r2SCAN+rVV10 predicts that K₂Mn₄GeSe₃ (Amm2) has a maximum on-site magnetic moment of 3.97 μ_B, a spontaneous magnetization of 0.00 T and an energy advantage of parallel spin alignment over the best alternative arrangement of -427 meV per magnetic atom.

r2SCAN+U predicts that FeVSb₂O₈ (Pmm2) has a maximum on-site magnetic moment of 4.00 μ_B, a spontaneous magnetization of 0.00 T and an energy advantage of parallel spin alignment over the best alternative arrangement of -54 meV per magnetic atom.

r2SCAN+U predicts that Mn₃FeO₄F₄ (C2) has a maximum on-site magnetic moment of 3.94 μ_B, a spontaneous magnetization of 0.63 T and an energy advantage of parallel spin alignment over the best alternative arrangement of -43 meV per magnetic atom.

r2SCAN+U gives Li₂CoTiO₄ (P2/m) a maximum on-site magnetic moment of 2.58 μ_B, a spontaneous magnetization of 0.00 T and an energy advantage of parallel spin alignment over the best alternative arrangement of -3 meV per magnetic atom.

r²SCAN gives CaMnC (P4/nmm) a maximum on-site magnetic moment of 1.88 μ_B, a spontaneous magnetization of 0.00 T, a magnitude of the spin polarization at the Fermi level of 0.0 % and an energy advantage of parallel spin alignment over the best alternative arrangement of -12 meV per magnetic atom.

r2SCAN+rVV10 predicts that TiMnNiSb (P4/nmm) (remark: the magnetic order is undecided) has a maximum on-site magnetic moment of 3.31 μ_B, a spontaneous magnetization of 0.42 T, a magnitude of the spin polarization at the Fermi level of 29 % and an energy advantage of parallel spin alignment over the best alternative arrangement of 2 meV per magnetic atom.

r2SCAN+U gives MnPdF₆ (R-3) a maximum on-site magnetic moment of 3.92 μ_B, a spontaneous magnetization of 0.00 T and an energy advantage of parallel spin alignment over the best alternative arrangement of -7 meV per magnetic atom.

r2SCAN+rVV10 gives Gd₈Fe₈Br₃ (P3m1) (remark: the magnetic order is undecided) a maximum on-site magnetic moment of 7.30 μ_B, a spontaneous magnetization of 0.00 T, a magnitude of the spin polarization at the Fermi level of 0.0 % and an energy advantage of parallel spin alignment over the best alternative arrangement of -108 meV per magnetic atom.

r2SCAN+U+rVV10 gives WBr2F (Cmcm) a maximum on-site magnetic moment of 1.42 μ_B and a spontaneous magnetization of 0.00 T.

r²SCAN predicts that Chevrel-phase KMo₆S₈ has a maximum on-site magnetic moment of 0.12 μ_B, a spontaneous magnetization of 0.05 T, a magnitude of the spin polarization at the Fermi level of 40 % and an energy advantage of parallel spin alignment over the best alternative arrangement of 5 meV per magnetic atom.

r2SCAN+U+rVV10 gives Co4I3Br3Cl2 (P2) a maximum on-site magnetic moment of 2.55 μ_B, a spontaneous magnetization of 0.00 T and an energy advantage of parallel spin alignment over the best alternative arrangement of -27 meV per magnetic atom.

r2SCAN+U predicts that CdFeF₄ (P2/c) has a maximum on-site magnetic moment of 3.45 μ_B, a spontaneous magnetization of 0.00 T and an energy advantage of parallel spin alignment over the best alternative arrangement of -2 meV per magnetic atom.

r2SCAN+U predicts that RbCrCl₃ (P4/mbm) has a maximum on-site magnetic moment of 3.48 μ_B, a spontaneous magnetization of 0.37 T and an energy advantage of parallel spin alignment over the best alternative arrangement of 6 meV per magnetic atom.

Experiment gives LiCrGe2O6 (monoclinic pyroxene, low-temperature, P21/c) an ordered moment of 2.33 μB (powder, for Cr, neutron diffraction). r²SCAN gives LiCrGe₂O₆ (C2/c) a maximum on-site magnetic moment of 2.38 μ_B, a spontaneous magnetization of 0.00 T and an energy advantage of parallel spin alignment over the best alternative arrangement of -9 meV per magnetic atom.

r²SCAN predicts that YGa (Pnma) has a maximum on-site magnetic moment of 0.09 μ_B, a spontaneous magnetization of 0.06 T, a magnitude of the spin polarization at the Fermi level of 38 % and an energy advantage of parallel spin alignment over the best alternative arrangement of 10 meV per magnetic atom.

r²SCAN predicts that MnNi₃CuZn (C2) has a maximum on-site magnetic moment of 3.63 μ_B, a spontaneous magnetization of 0.89 T, a magnitude of the spin polarization at the Fermi level of 38 % and an energy advantage of parallel spin alignment over the best alternative arrangement of 30 meV per magnetic atom.

r2SCAN+rVV10 predicts that KCoP (P4/nmm) has a maximum on-site magnetic moment of 0.43 μ_B, a spontaneous magnetization of 0.00 T, a magnitude of the spin polarization at the Fermi level of 0.0 % and an energy advantage of parallel spin alignment over the best alternative arrangement of -5 meV per magnetic atom.

r²SCAN predicts that KMn4AsSe3 (Cmcm) has a maximum on-site magnetic moment of 4.02 μ_B, a spontaneous magnetization of 0.00 T and an energy advantage of parallel spin alignment over the best alternative arrangement of -426 meV per magnetic atom.

r²SCAN predicts that Ti₆In₂N (P-3m1) has a maximum on-site magnetic moment of 0.41 μ_B, a spontaneous magnetization of 0.00 T, a magnitude of the spin polarization at the Fermi level of 0.0 % and an energy advantage of parallel spin alignment over the best alternative arrangement of -10.2 meV per magnetic atom.

In experiments on NaCrTe2 (P-3m1), the saturation moment per atom is 0.65 μB (single crystal, in a saturating field, 2 K, SQUID magnetometry). r²SCAN gives NaCrTe2 (R-3m) a maximum on-site magnetic moment of 3.23 μ_B, a spontaneous magnetization of 0.00 T and an energy advantage of parallel spin alignment over the best alternative arrangement of -1 meV per magnetic atom.

As measured, Fe3PtN (Pm-3m) has a saturation moment per atom of 1.58 μB (fcc). PBEsol predicts that antiperovskite Fe₃PtN has a maximum on-site magnetic moment of 2.26 μ_B, a spontaneous magnetization of 1.68 T, a magnitude of the spin polarization at the Fermi level of 57 % and an energy advantage of parallel spin alignment over the best alternative arrangement of 60 meV per magnetic atom.

r²SCAN gives VNi₄Si (Pmn2₁) a maximum on-site magnetic moment of 0.44 μ_B, a spontaneous magnetization of 0.15 T, a magnitude of the spin polarization at the Fermi level of 27 % and an energy advantage of parallel spin alignment over the best alternative arrangement of 5.4 meV per magnetic atom.

r²SCAN predicts that Sr₂NiTaO₆ (I4/m) (remark: the magnetic order is undecided) has a maximum on-site magnetic moment of 0.91 μ_B, a spontaneous magnetization of 0.10 T, a magnitude of the spin polarization at the Fermi level of 100 % and an energy advantage of parallel spin alignment over the best alternative arrangement of 0.0 meV per magnetic atom.

r2SCAN+U gives BaNiCoO₄ (R-3) a maximum on-site magnetic moment of 2.91 μ_B, a spontaneous magnetization of 0.00 T and an energy advantage of parallel spin alignment over the best alternative arrangement of -240 meV per magnetic atom.

r²SCAN predicts that CoMn₂TaO₆ (P1) has a maximum on-site magnetic moment of 4.04 μ_B, a spontaneous magnetization of 0.00 T and an energy advantage of parallel spin alignment over the best alternative arrangement of -46 meV per magnetic atom.

PBE+U gives KCoO₂ (I-42d) a maximum on-site magnetic moment of 2.61 μ_B, a spontaneous magnetization of 0.00 T and an energy advantage of parallel spin alignment over the best alternative arrangement of -305 meV per magnetic atom.

In the lab, Fe2O(PO4) (Pnma) shows an ordered moment of 4.22 μB (for Fe, the larger of two iron sites, at 12.1 K). r2SCAN+U gives β-Fe₂O(PO₄) (I4₁/amd) a maximum on-site magnetic moment of 3.79 μ_B, a spontaneous magnetization of 0.00 T and an energy advantage of parallel spin alignment over the best alternative arrangement of -58 meV per magnetic atom.

r²SCAN gives layered perovskite rubidium tetrafluoromanganate(II) a maximum on-site magnetic moment of 4.21 μ_B, a spontaneous magnetization of 0.00 T and an energy advantage of parallel spin alignment over the best alternative arrangement of -33 meV per magnetic atom.

r2SCAN+rVV10 gives GdH2Cl (R-3m) a maximum on-site magnetic moment of 6.82 μ_B, a spontaneous magnetization of 0.00 T and an energy advantage of parallel spin alignment over the best alternative arrangement of -4 meV per magnetic atom.

PBE predicts that CeTiGe (P4/nmm) has a maximum on-site magnetic moment of 0.73 μ_B, a spontaneous magnetization of 0.12 T and a magnitude of the spin polarization at the Fermi level of 49 %.

r²SCAN predicts that Ta₄V₂Ni₃Si₃ (Amm2) (remark: the magnetic order is undecided) has a maximum on-site magnetic moment of 0.35 μ_B, a spontaneous magnetization of 0.00 T, a magnitude of the spin polarization at the Fermi level of 0.0 % and an energy advantage of parallel spin alignment over the best alternative arrangement of -1.1 meV per magnetic atom.

PBEsol gives VGa4 (Im-3m) (remark: the magnetic order is undecided) a maximum on-site magnetic moment of 0.26 μ_B, a spontaneous magnetization of 0.00 T, a magnitude of the spin polarization at the Fermi level of 0.0 % and an energy advantage of parallel spin alignment over the best alternative arrangement of -3 meV per magnetic atom.